Calculated properties

We ran r2SCAN on CrNiP (P-62m) and found that its shear modulus μ is 92.8 GPa, its Young's modulus E is 234 GPa, its lateral contraction ratio ν is 0.26, its crystallographic density D_x is 6.57 g cm⁻³, its bulk modulus is 164 GPa and its universal anisotropy factor A_U is 0.04. We ran r2SCAN on Ti2AuGa2 (P4/mbm) and found that its shear modulus μ is 85.7 GPa, its Young's modulus E is 212 GPa, its lateral contraction ratio ν is 0.24, its crystallographic density D_x is 8.81 g cm⁻³, its bulk modulus is 133 GPa and its universal anisotropy factor A_U is 0.27. In the lab, Y3CuGeS7 (P63) shows a density of 4.314 g/cm³ (hexagonal, calculated from lattice parameters, X-ray diffraction). We ran r2SCAN on Y3CuGeS7 (P63) and found that its shear modulus μ is 32.5 GPa, its Young's modulus E is 83.8 GPa, its lateral contraction ratio ν is 0.29, its crystallographic density D_x is 4.24 g cm⁻³, its bulk modulus is 62.3 GPa and its universal anisotropy factor A_U is 1.5. When Zr2AlSi (P21/m) is calculated with r2SCAN, the shear modulus μ is 80.0 GPa, the Young's modulus E is 199 GPa, the lateral contraction ratio ν is 0.24, the crystallographic density D_x is 5.24 g cm⁻³, the bulk modulus is 128 GPa and the universal anisotropy factor A_U is 0.86. We ran r2SCAN+rVV10 on SbTeSe3 (P-1) and found that its shear modulus μ is 12 GPa and its Young's modulus E is 30 GPa. We ran r2SCAN on Cu2SnSeS2 (Cmc21) and found that its shear modulus μ is 27.4 GPa, its Young's modulus E is 72.5 GPa, its lateral contraction ratio ν is 0.33, its crystallographic density D_x is 5.12 g cm⁻³, its bulk modulus is 69.1 GPa and its universal anisotropy factor A_U is 0.31. Experiment gives Pr4As3 (I-43d) a density of 7.196 g/cm³ (anti-Th3P4 type, X-ray diffraction). When Pr4As3 (I-43d) is calculated with r2SCAN+rVV10, the shear modulus μ is 34.3 GPa, the Young's modulus E is 89.1 GPa, the lateral contraction ratio ν is 0.30, the crystallographic density D_x is 7.03 g cm⁻³, the bulk modulus is 74.1 GPa and the universal anisotropy factor A_U is 0.29. We ran r2SCAN on Co2NiPd (P4/nmm) and found that its shear modulus μ is 87.9 GPa, its Young's modulus E is 230 GPa, its lateral contraction ratio ν is 0.31, its crystallographic density D_x is 9.91 g cm⁻³, its bulk modulus is 202 GPa and its universal anisotropy factor A_U is 1.2. When PdCrSnO6 (P42nm) is calculated with r2SCAN, the shear modulus μ is 91.5 GPa, the Young's modulus E is 242 GPa, the lateral contraction ratio ν is 0.32, the crystallographic density D_x is 6.43 g cm⁻³, the bulk modulus is 226 GPa and the universal anisotropy factor A_U is 2.4. We ran LDA on SrCa2Cu2ZnSi3 (Cmcm) and found that its shear modulus μ is 39 GPa and its Young's modulus E is 99 GPa. When NaNiIO6 (P312) is calculated with r2SCAN, the shear modulus μ is 40.6 GPa, the Young's modulus E is 102 GPa, the lateral contraction ratio ν is 0.26, the crystallographic density D_x is 4.62 g cm⁻³, the bulk modulus is 50.9 GPa and the universal anisotropy factor A_U is 3.5. When Ca2AgZn4Ge3 (P-4m2) is calculated with r2SCAN, the shear modulus μ is 36.5 GPa, the Young's modulus E is 93.4 GPa, the lateral contraction ratio ν is 0.28, the crystallographic density D_x is 5.83 g cm⁻³, the bulk modulus is 70.3 GPa and the universal anisotropy factor A_U is 0.14. We ran r2SCAN on BaPt4In6 (P-6m2) and found that its shear modulus μ is 39.8 GPa, its Young's modulus E is 106 GPa, its lateral contraction ratio ν is 0.33, its crystallographic density D_x is 11.3 g cm⁻³, its bulk modulus is 106 GPa and its universal anisotropy factor A_U is 0.03. We ran r2SCAN on La2FeSi4 (Amm2) and found that its shear modulus μ is 45 GPa and its Young's modulus E is 114 GPa. We ran r2SCAN on Zr5Sn3C (P63/mcm) and found that its shear modulus μ is 77 GPa and its Young's modulus E is 190 GPa. When CeZnPN (R-3m) is calculated with r2SCAN, the shear modulus μ is 56.4 GPa, the Young's modulus E is 144 GPa, the lateral contraction ratio ν is 0.27, the crystallographic density D_x is 6.04 g cm⁻³, the bulk modulus is 104 GPa and the universal anisotropy factor A_U is 0.09. When Li2CrF6 (P21/c) is calculated with r2SCAN+U, the shear modulus μ is 32.3 GPa, the Young's modulus E is 81.5 GPa, the lateral contraction ratio ν is 0.26, the crystallographic density D_x is 3.25 g cm⁻³, the bulk modulus is 57.3 GPa and the universal anisotropy factor A_U is 0.44. We ran r2SCAN+rVV10 on La5Te5S2 (C2/m) and found that its shear modulus μ is 23.8 GPa, its Young's modulus E is 62.4 GPa, its lateral contraction ratio ν is 0.31, its crystallographic density D_x is 5.82 g cm⁻³, its bulk modulus is 55.2 GPa and its universal anisotropy factor A_U is 0.56. We ran r2SCAN on BaRhAuP (P4/nmm) and found that its shear modulus μ is 34.3 GPa, its Young's modulus E is 89.7 GPa, its lateral contraction ratio ν is 0.31, its crystallographic density D_x is 8.60 g cm⁻³, its bulk modulus is 76.3 GPa and its universal anisotropy factor A_U is 1.7. We ran r2SCAN on Re2C (P63/mmc) and found that its shear modulus μ is 282 GPa and its Young's modulus E is 693 GPa. We ran r2SCAN+U on CuMn2CrO6 (P1) and found that its shear modulus μ is 82.8 GPa, its Young's modulus E is 217 GPa, its lateral contraction ratio ν is 0.31, its crystallographic density D_x is 5.41 g cm⁻³, its bulk modulus is 187 GPa and its universal anisotropy factor A_U is 0.45. We ran r2SCAN on MgBe2Se3 (Cmc21) and found that its shear modulus μ is 36 GPa and its Young's modulus E is 91 GPa. Experiment gives Mn2AlB2 (Cmmm) a shear modulus of 102 GPa (with 9 to 12 vol% of impurity phases, at 300 K, by resonant ultrasound spectroscopy, on a polycrystal), a Young's modulus of 243 GPa (with 9 to 12 vol% of impurity phases, at 300 K, by resonant ultrasound spectroscopy, on a polycrystal) and a Poisson's ratio of 0.19 (polycrystal, 97.2% dense, 300 K). We ran r2SCAN on Mn2AlB2 (P4/mbm) and found that its shear modulus μ is 195 GPa, its Young's modulus E is 461 GPa, its lateral contraction ratio ν is 0.18, its crystallographic density D_x is 6.00 g cm⁻³, its bulk modulus is 242 GPa and its universal anisotropy factor A_U is 0.01. When MgPdPtCu (Pmmm) is calculated with r2SCAN, the shear modulus μ is 49.1 GPa, the Young's modulus E is 133 GPa, the lateral contraction ratio ν is 0.36, the crystallographic density D_x is 11.3 g cm⁻³, the bulk modulus is 153 GPa and the universal anisotropy factor A_U is 4.5. When MnSc5Nb6O24 (P-1) is calculated with r2SCAN, the shear modulus μ is 70 GPa and the Young's modulus E is 185 GPa. We ran r2SCAN+rVV10 on CuTaO3 (R-3c) and found that its shear modulus μ is 72 GPa and its Young's modulus E is 197 GPa. We ran r2SCAN+U on Li2Co(CO3)2 (Fdd2) and found that its shear modulus μ is 23 GPa and its Young's modulus E is 60 GPa. When Mg3Rh3Bi (R-3m) is calculated with r2SCAN, the shear modulus μ is 48.9 GPa, the Young's modulus E is 128 GPa, the lateral contraction ratio ν is 0.31, the crystallographic density D_x is 7.92 g cm⁻³, the bulk modulus is 110 GPa and the universal anisotropy factor A_U is 0.32. We ran r2SCAN+rVV10 on AgAlSiSe4 (I-4) and found that its shear modulus μ is 16.9 GPa, its Young's modulus E is 44.5 GPa, its lateral contraction ratio ν is 0.31, its crystallographic density D_x is 4.55 g cm⁻³, its bulk modulus is 39.1 GPa and its universal anisotropy factor A_U is 1.4. We ran r2SCAN+rVV10 on Nb2SiTe4 (P2/m) and found that its shear modulus μ is 25.2 GPa, its Young's modulus E is 62.5 GPa, its lateral contraction ratio ν is 0.24, its crystallographic density D_x is 6.64 g cm⁻³, its bulk modulus is 30.0 GPa and its universal anisotropy factor A_U is 8.7. When Ca2MgPd13Si2 (I4mm) is calculated with r2SCAN, the shear modulus μ is 48 GPa and the Young's modulus E is 127 GPa. We ran r2SCAN on Au14ZnSn (P4/mmm) and found that its shear modulus μ is 12.5 GPa, its Young's modulus E is 36.5 GPa, its lateral contraction ratio ν is 0.46, its crystallographic density D_x is 17.3 g cm⁻³, its bulk modulus is 143 GPa and its universal anisotropy factor A_U is 0.96.